r²SCAN gives ScTaFe2 [P4/mmm] a calculated band gap including spin-orbit coupling of 0.00 eV.
r²SCAN predicts that orthorhombic AuNi<sub>2</sub>Ca<sub>2</sub> [Immm, orthorhombic] has a calculated band gap including spin-orbit coupling of 0.00 eV.
HSE06 predicts that AgAu2Sc6Ga3O15 [Cmc21] has a calculated band gap including spin-orbit coupling of 2.99 eV.
r²SCAN gives tetragonal Pd<sub>6</sub>TaSb [P4/mmm, tetragonal] a calculated band gap including spin-orbit coupling of 0.00 eV.
r²SCAN predicts that orthorhombic Hf<sub>3</sub>SiC [Cmcm, orthorhombic] has a calculated band gap including spin-orbit coupling of 0.00 eV.
r²SCAN gives tetragonal Sn<sub>2</sub>Ni<sub>8</sub>CoS<sub>2</sub> [I-4m2, tetragonal] a calculated band gap including spin-orbit coupling of 0.00 eV.
HSE06 predicts that a randomly substituted solid solution of Al<sub>0.883</sub>In<sub>0.117</sub>N [P6<sub>3</sub>mc, hexagonal] has a calculated band gap including spin-orbit coupling of 4.48 eV and a calculated bowing parameter b of the energy gap of 5.29 eV.
r²SCAN predicts that tetragonal Fe<sub>5</sub>Hf<sub>4</sub>Sc [P4/mmm, tetragonal] has a calculated band gap including spin-orbit coupling of 0.00 eV.
r²SCAN gives Sc3Pt4Al4 [Immm] a calculated band gap including spin-orbit coupling of 0.00 eV.
r²SCAN predicts that tetragonal Pt<sub>2</sub>Pd<sub>6</sub>Mg [P4<sub>2</sub>/mnm, tetragonal] has a calculated band gap including spin-orbit coupling of 0.00 eV.
r²SCAN gives tetragonal Ag<sub>2</sub>Hf<sub>3</sub> [I4/mmm, tetragonal] a calculated band gap including spin-orbit coupling of 0.00 eV.
r²SCAN gives NpAu2Si2 [I4/mmm] a calculated band gap including spin-orbit coupling of 0.00 eV.
r²SCAN predicts that cubic AuRhMgY [F-43m, cubic] has a calculated band gap including spin-orbit coupling of 0.00 eV.
r²SCAN+rVV10 predicts that rhombohedral VNb<sub>2</sub>TaTe<sub>8</sub> [R3m, rhombohedral] has a calculated band gap including spin-orbit coupling of 0.00 eV.
r²SCAN predicts that NiPt3B [R-3m] has a calculated band gap including spin-orbit coupling of 0.00 eV.
r²SCAN predicts that triclinic Zn<sub>4</sub>Au<sub>7</sub>Pt [P-1, triclinic] has a calculated band gap including spin-orbit coupling of 0.00 eV.
HSE06 predicts that triclinic Al<sub>2</sub>ZrB<sub>28</sub> [P1, triclinic] has a calculated band gap including spin-orbit coupling of 0.55 eV.
HSE06 gives orthorhombic InBi (indium bismuthide) [Immm, orthorhombic] a calculated band gap including spin-orbit coupling of 0.00 eV.
r²SCAN gives tetragonal HfMgSc<sub>2</sub> [P4/mmm, tetragonal] a calculated band gap including spin-orbit coupling of 0.00 eV.
r²SCAN gives hexagonal Al<sub>3</sub>PtSr<sub>2</sub> [P6<sub>3</sub>/mmc, hexagonal] a calculated band gap including spin-orbit coupling of 0.00 eV.
r²SCAN predicts that orthorhombic In<sub>3</sub>Hf<sub>2</sub>Sc<sub>3</sub> [Immm, orthorhombic] has a calculated band gap including spin-orbit coupling of 0.00 eV.
r²SCAN gives YbNiC2 [Amm2] a calculated band gap including spin-orbit coupling of 0.00 eV.
r²SCAN+rVV10 predicts that rhombohedral Np<sub>3</sub>PaNa<sub>4</sub>Se<sub>8</sub> [R-3m, rhombohedral] has a calculated band gap including spin-orbit coupling of 0.00 eV.
r²SCAN gives orthorhombic Pt<sub>3</sub>Fe<sub>13</sub> [Amm2, orthorhombic] a calculated band gap including spin-orbit coupling of 0.00 eV.
HSE06 predicts that a randomly substituted solid solution of Ca<sub>2</sub>GaAlO<sub>5</sub> [Ima2, orthorhombic] has a calculated band gap including spin-orbit coupling of 4.66 eV and a calculated bowing parameter b of the energy gap of 0.00 eV.
r²SCAN predicts that tetragonal Au<sub>3</sub>PdHf<sub>2</sub> [P4mm, tetragonal] has a calculated band gap including spin-orbit coupling of 0.00 eV.
r²SCAN gives orthorhombic Pt<sub>2</sub>RhMo [Pmm2, orthorhombic] a calculated band gap including spin-orbit coupling of 0.00 eV.
r²SCAN gives Sc3FeAl3Sn2 [P-62m] a calculated band gap including spin-orbit coupling of 0.00 eV.
HSE06 predicts that HfTiCBr2 [P3m1] has a calculated band gap including spin-orbit coupling of 0.00 eV.
r²SCAN predicts that Pd7AgAu4 [P-1] has a calculated band gap including spin-orbit coupling of 0.00 eV.
r²SCAN+rVV10 predicts that hexagonal NiTe<sub>2</sub> (nickel ditelluride) [P6<sub>3</sub>mc, hexagonal] has a calculated band gap including spin-orbit coupling of 0.00 eV. In the lab, NiTe2 (P-3m1) shows a band gap of 0 eV (a metal, no gap).
r²SCAN predicts that monoclinic Sr<sub>2</sub>PdCmO<sub>6</sub> [P2<sub>1</sub>/c, monoclinic] has a calculated band gap including spin-orbit coupling of 0.00 eV.